TlTaOI4 (space group C2) by HSE06 → theoretical least direct gap 1.63 eV, theoretical band gap with spin-orbit coupling 1.05 eV, theoretical least direct gap with spin-orbit coupling 1.36 eV
AgNiCrF6 (space group P-31c) by HSE06 → theoretical least direct gap 4.72 eV
HfNbO4 (space group P2_1/c) by HSE06 → theoretical least direct gap 1.45 eV
monoclinic rubidium tellurate (Rb$_{2}$TeO$_{4}$) (space group No. 12) by HSE06 → theoretical least direct gap 4.74 eV, theoretical band gap with spin-orbit coupling 4.61 eV, theoretical least direct gap with spin-orbit coupling 4.75 eV
orthorhombic Ag$_{2}$Bi$_{2}$S$_{3}$Se (space group No. 44) by HSE06 → theoretical least direct gap 0.65 eV, theoretical band gap with spin-orbit coupling 0.00 eV
hexagonal ErHPo (space group No. 187) by HSE06 (remark: 4f levels left out) → theoretical least direct gap 2.20 eV, theoretical band gap with spin-orbit coupling 1.51 eV, theoretical least direct gap with spin-orbit coupling 1.65 eV
monoclinic CeNaP$_{2}$Se$_{6}$ (space group No. 14), cell and ions relaxed in r2SCAN+rVV10 by HISS → theoretical least direct gap 3.32 eV
La3GaTe6 (space group Cmc21) by HSE06 → theoretical least direct gap 1.67 eV, theoretical band gap with spin-orbit coupling 1.33 eV, theoretical least direct gap with spin-orbit coupling 1.47 eV
monoclinic C$_{10}$H$_{14}$Cl$_{2}$F$_{5}$N$_{3}$Ti (space group No. 15) by HSE06 → theoretical least direct gap 3.26 eV, theoretical band gap with spin-orbit coupling 3.26 eV
LiCu2AsS4 (space group I-42m) by HSE06 → theoretical least direct gap 1.78 eV, theoretical band gap with spin-orbit coupling 1.68 eV
tetragonal calcium zinc nitride (Ca$_{2}$ZnN$_{2}$) (space group No. 139) by r²SCAN → theoretical least direct gap 1.37 eV; vs measured: smallest direct gap = 1.9 eV (crystalline Ca2ZnN2, powder)
monoclinic lithium silver protactinium selenide (Li$_{2}$AgPaSe$_{4}$) (space group No. 10) by HSE06 → theoretical least direct gap 1.14 eV, theoretical band gap with spin-orbit coupling 0.99 eV, theoretical least direct gap with spin-orbit coupling 0.99 eV
monoclinic gallium sulfide (Ga$_{3}$S$_{7}$) (space group No. 9) by r2SCAN+rVV10 → theoretical least direct gap 2.33 eV
rhombohedral cesium strontium chloride (Cs$_{6}$SrCl$_{8}$) (space group No. 148) by HSE06 → theoretical least direct gap 6.15 eV, theoretical band gap with spin-orbit coupling 6.05 eV
FrIF6 (space group R-3) by HSE06 → theoretical least direct gap 5.28 eV, theoretical band gap with spin-orbit coupling 4.80 eV, theoretical least direct gap with spin-orbit coupling 4.80 eV
cubic lanthanum palladium antimonide (LaPdSb) (space group No. 216) by HSE06 → theoretical least direct gap 1.35 eV, theoretical band gap with spin-orbit coupling 0.49 eV, theoretical least direct gap with spin-orbit coupling 1.12 eV